Simulation summary

Within r2SCAN+D3(BJ), B24AuSi7 (P1) (middle pair) (remark: doubtful: the cell isn't fully relaxed) is found to have a pair interaction energy (negative = attractive) of -1.084 eV.

Within r2SCAN+U, NiO8P2Te (P-1, #2) (remark: without LO-TO splitting) is found to have a highest-frequency Γ mode without LO–TO splitting of 1234 cm⁻¹.

Within r2SCAN, Ca2Mg(PO4)2·2H2O (P-1) is found to have an elastic constant C24 of 5.1 GPa, an elastic constant C25 of 0.9 GPa, an elastic constant C26 of 16.1 GPa, an elastic constant C34 of 8.2 GPa, an elastic constant C35 of -6.5 GPa and an elastic constant C36 of -0.6 GPa.

Within r2SCAN, PdRh3Sn4Sr2 (P-4m2, #115) is found to have a CIE 1976 lightness of 79, an a* coordinate in CIELAB color space of 1, a CIELAB b* of 13 and a chroma C* of 13.

Al2La3Si4 (C2/m, #12) was studied in r2SCAN, where its Vzz at the Al nucleus equals -1.38 ×10²¹ V/m², its electric field gradient asymmetry η at the aluminum nucleus equals 0.98, its magnitude of CQ(Al) equals 4.89 MHz and its highest nuclear quadrupole resonance frequency of aluminum equals 1.30 MHz.

Within r2SCANh, alpha-cadmium diphosphide is found to have a computed minimum direct energy gap of 2.42 eV, a computed electronic band gap Eg with SOC included of 2.11 eV, a crystallographic density Dx of 4.14 g/cc and a formation energy ΔEcp relative to the most competing phases of -47 meV per atom. Experiment gives it a density of 4.18 g/cm³ (α, single crystal, X-ray). Experiment gives CdP2 (P43212) a band gap of 2.02 eV (single crystal, 293 K). Experiment gives CdP2 (phase not stated) a band gap of 1.93 eV (approximate).

AlSe (P63/mmc) was studied in r2SCAN+SOC, where its Seebeck tensor component Saa at 900 K without doping equals -664 μV K⁻¹.

Within HSE06+SOC, electrons as charge carriers in GeO6Ta2 (Cc, #9) is found to have a largest ratio of power factor to scattering time at 300 K of 17 ×10¹⁰ W/(m K² s), a largest ratio of power factor to scattering time at 600 K of 23 ×10¹⁰ W/(m K² s) and a largest ratio of power factor to scattering time at 900 K of 26 ×10¹⁰ W/(m K² s).

w-BN (P63mc) was studied in PET-OMat-S (machine-learned potential), where its minimum optical phonon frequency ω_min at the Γ point (imaginary modes negative) equals 456.2 cm⁻¹.

Sb-121 Mossbauer data on InSb2Te (C2/m, #12) was studied in r2SCAN+rVV10, where its δIS (Sb, rel. to InSb) equals -2.27 mm/s, its quadrupolar coupling constant at the Sb nucleus equals 2.19 mm/s, its Vzz at the Sb nucleus equals -5.01 ×10²¹ V/m² and its electric field gradient asymmetry η at the antimony nucleus equals 0.96.

IrRuScZr (F-43m, #216) was studied in r2SCAN, where its unit cell dimension a equals 6.476 angstrom, its crystallographic density Dx equals 10.50 g/cc, its mean nearest-neighbour distance equals 2.804 angstrom and its minimum atomic pair distance r_min equals 2.804 angstrom.

Within r2SCAN+SOC, electrons as charge carriers in ordered Ba0.5Sr0.5O (P4/mmm, #123) is found to have a thermopower at 300 K for a doping level of 1e+18 cm⁻³ of -511 μV K⁻¹, a thermopower at 300 K for a doping level of 1e+19 cm⁻³ of -316 μV K⁻¹, a thermopower at 300 K for a doping level of 1e+20 cm⁻³ of -140 μV K⁻¹ and a thermopower at 300 K for a doping level of 1e+21 cm⁻³ of -36 μV K⁻¹.

tetragonal erbium orthophosphate (T/K = 600) was studied in r2SCAN, where its lattice thermal conductivity along the a axis equals 7.0 W/(m·K), its lattice thermal conductivity along the b axis equals 7.0 W/(m·K) and its c-axis lattice thermal conductivity equals 9.2 W/(m·K).

Au4BaZn6 (P-6m2, #187) was studied in r2SCAN, where its interband imaginary permittivity ε″ at 0.5 eV equals 96, its interband imaginary permittivity ε″ at 0.75 eV equals 62, its interband imaginary permittivity ε″ at 1 eV equals 52, its interband imaginary permittivity ε″ at 1.25 eV equals 39, its interband imaginary permittivity ε″ at 1.5 eV equals 28 and its interband imaginary permittivity ε″ at 2 eV equals 16.

Within r2SCAN, Ba2Fe2LiN3 (C2/c, #15) is found to have a conduction-band effective mass of 2.40 m_e.

Within vdW-DF3-opt1, WRu3Al2 (P4/mmm) (+1% biaxial strain in the (100) plane) is found to have a DOS within ~0.2 eV of EF of 0.547 states/eV per atom.